According to r2SCAN meta-GGA, Ba3MgTaNbO9 (P3m1, #156) (calculated at 300 K) has a lattice thermal conductivity of 5.1 W/(m K), an isotopically pure lattice thermal conductivity of 5.1 W/(m K), a lattice thermal conductivity in 100 nm grains of 3.6 W/(m K), a lattice thermal diffusivity of 2.1 mm²/s, an isochoric heat capacity of 2.44 MJ/(m³ K) and a heat capacity weighted anharmonic linewidth percent of frequency of 1.9.
At the r2SCAN+rVV10 level, silicon diselenide (SiSe2) (P2_1/c, #14) (calculated at 300 K) shows a lattice thermal conductivity (a) of 0.63 W/(m K), a lattice thermal conductivity (b) of 1.3 W/(m K) and a lattice thermal conductivity (c) of 1.7 W/(m K).
At the r2SCAN meta-GGA level, orthorhombic chrome carbide (calculated at 600 K) (remark: metallic, and in good metals electrons carry most of the heat; the lattice part leaves out scattering by electrons, so may be too high) shows a lattice thermal conductivity of 7.5 W/(m K), an isotopically pure lattice thermal conductivity of 7.5 W/(m K), a lattice thermal conductivity in 100 nm grains of 6.2 W/(m K), a lattice thermal diffusivity of 1.7 mm²/s, an isochoric heat capacity of 4.30 MJ/(m³ K) and a heat capacity weighted anharmonic linewidth percent of frequency of 2.2.
At the r2SCAN+rVV10 level, BiCu3O2(SeO3)2I (Pmmn) (at 300 K) shows a lattice thermal conductivity (a) of 2.3 W/(m K), a lattice thermal conductivity (b) of 2.6 W/(m K) and a lattice thermal conductivity (c) of 1.1 W/(m K).
At the r2SCAN+rVV10 level, Cs2SnSe3 (C2/m, #12) (calculated at 300 K) shows a lattice thermal conductivity of 0.36 W/(m K), an isotopically pure lattice thermal conductivity of 0.36 W/(m K), a lattice thermal conductivity in 100 nm grains of 0.34 W/(m K), a lattice thermal diffusivity of 0.35 mm²/s, an isochoric heat capacity of 1.02 MJ/(m³ K) and a heat capacity weighted anharmonic linewidth percent of frequency of 6.6.
At the r2SCAN meta-GGA level, Mg2AsN3 (Cmc2_1, #36) (calculated at 300 K) shows a lattice thermal conductivity of 43 W/(m K), an isotopically pure lattice thermal conductivity of 44 W/(m K), a lattice thermal conductivity in 100 nm grains of 20 W/(m K), a lattice thermal diffusivity of 18 mm²/s, an isochoric heat capacity of 2.39 MJ/(m³ K) and a heat capacity weighted anharmonic linewidth percent of frequency of 0.62.
At the r2SCAN+U level, Mg2ZnMnO4 (I-42m, #121) (calculated at 600 K) shows a lattice thermal conductivity (a) of 18 W/(m K), a lattice thermal conductivity (b) of 18 W/(m K) and a lattice thermal conductivity (c) of 13 W/(m K).
According to r2SCAN meta-GGA, Li4P2S6 (P-3m1) (at 300 K) has a lattice thermal conductivity (a) of 1.7 W/(m K), a lattice thermal conductivity (b) of 1.7 W/(m K) and a lattice thermal conductivity (c) of 1.4 W/(m K).
According to r2SCAN meta-GGA, Ba3ZnO4 (R-3c, #167) (calculated at 300 K) has a lattice thermal conductivity (a) of 1.9 W/(m K), a lattice thermal conductivity (b) of 1.9 W/(m K) and a lattice thermal conductivity (c) of 1.9 W/(m K).
According to r2SCAN+rVV10, CsAuTe (Pmma, #51) (calculated at 300 K) has a lattice thermal conductivity of 0.45 W/(m K), an isotopically pure lattice thermal conductivity of 0.45 W/(m K), a lattice thermal conductivity in 100 nm grains of 0.38 W/(m K), a lattice thermal diffusivity of 0.43 mm²/s, an isochoric heat capacity of 1.05 MJ/(m³ K) and a heat capacity weighted anharmonic linewidth percent of frequency of 7.5.
At the r2SCAN meta-GGA level, ZnSnP2O7 (P-1, #2) (calculated at 300 K) shows a lattice thermal conductivity (a) of 1.3 W/(m K), a lattice thermal conductivity (b) of 1.9 W/(m K) and a lattice thermal conductivity (c) of 1.2 W/(m K).
At the r2SCAN meta-GGA level, benitoite (BaTiSi3O9) (calculated at 600 K) shows a lattice thermal conductivity of 2.0 W/(m K), an isotopically pure lattice thermal conductivity of 2.0 W/(m K), a lattice thermal conductivity in 100 nm grains of 1.9 W/(m K), a lattice thermal diffusivity of 0.75 mm²/s, an isochoric heat capacity of 2.69 MJ/(m³ K) and a heat capacity weighted anharmonic linewidth percent of frequency of 4.2.
According to r2SCAN+U+rVV10, Cs3Mo2Cl9 (P63/mmc) (at 300 K) has a lattice thermal conductivity (a) of 0.59 W/(m K), a lattice thermal conductivity (b) of 0.59 W/(m K) and a lattice thermal conductivity (c) of 0.55 W/(m K).
According to r2SCAN meta-GGA, Ruddlesden-Popper SrSm2Al2O7 (calculated at 300 K) has a lattice thermal conductivity (a) of 7.7 W/(m K), a lattice thermal conductivity (b) of 7.7 W/(m K) and a lattice thermal conductivity (c) of 5.5 W/(m K).
At the r2SCAN+U level, CsV(SO4)2 (P-3, #147) (calculated at 600 K) shows a lattice thermal conductivity (a) of 1.5 W/(m K), a lattice thermal conductivity (b) of 1.5 W/(m K) and a lattice thermal conductivity (c) of 0.68 W/(m K).
At the r2SCAN meta-GGA level, MgZnS2 (P-4m2) (at 600 K) shows a lattice thermal conductivity of 7.8 W/(m K), an isotopically pure lattice thermal conductivity of 8.0 W/(m K), a lattice thermal conductivity in 100 nm grains of 4.9 W/(m K), a lattice thermal diffusivity of 4.1 mm²/s, an isochoric heat capacity of 1.90 MJ/(m³ K) and a heat capacity weighted anharmonic linewidth percent of frequency of 2.4.
According to r2SCAN+rVV10, Mg2Ga2S5 (P-3m1, #164) (calculated at 300 K) has a lattice thermal conductivity (a) of 14 W/(m K), a lattice thermal conductivity (b) of 14 W/(m K) and a lattice thermal conductivity (c) of 1.5 W/(m K).
At the r2SCAN+rVV10 level, PtS2 (P63mc) (at 300 K) shows a lattice thermal conductivity (a) of 140 W/(m K), a lattice thermal conductivity (b) of 140 W/(m K) and a lattice thermal conductivity (c) of 3.1 W/(m K). When PtS2 (P-3m1) is measured, the thermal conductivity is 85.6 W/(m K) (film, 4 nm, in the basal plane, 295 K, optothermal Raman).
According to r2SCAN+rVV10, Ba3Sb2S7 (C2/c, #15) (calculated at 300 K) has a lattice thermal conductivity of 1.1 W/(m K), an isotopically pure lattice thermal conductivity of 1.1 W/(m K), a lattice thermal conductivity in 100 nm grains of 0.79 W/(m K), a lattice thermal diffusivity of 0.82 mm²/s, an isochoric heat capacity of 1.34 MJ/(m³ K) and a heat capacity weighted anharmonic linewidth percent of frequency of 2.7.
At the r2SCAN+U level, Mg6CoMnO8 (P4/mmm, #123) (calculated at 300 K) shows a lattice thermal conductivity of 26 W/(m K), an isotopically pure lattice thermal conductivity of 27 W/(m K), a lattice thermal conductivity in 100 nm grains of 12 W/(m K), a lattice thermal diffusivity of 7.7 mm²/s, an isochoric heat capacity of 3.33 MJ/(m³ K) and a heat capacity weighted anharmonic linewidth percent of frequency of 1.1.
According to r2SCAN meta-GGA, CaLu2O4 (Cmcm) (at 600 K) has a lattice thermal conductivity of 3.4 W/(m K), an isotopically pure lattice thermal conductivity of 3.4 W/(m K), a lattice thermal conductivity in 100 nm grains of 2.9 W/(m K), a lattice thermal diffusivity of 1.1 mm²/s, an isochoric heat capacity of 2.95 MJ/(m³ K) and a heat capacity weighted anharmonic linewidth percent of frequency of 5.0.
According to r2SCAN meta-GGA, alpha-Cu3V2O8 (P-1) (at 600 K) has a lattice thermal conductivity (a) of 2.6 W/(m K), a lattice thermal conductivity (b) of 1.5 W/(m K) and a lattice thermal conductivity (c) of 2.1 W/(m K).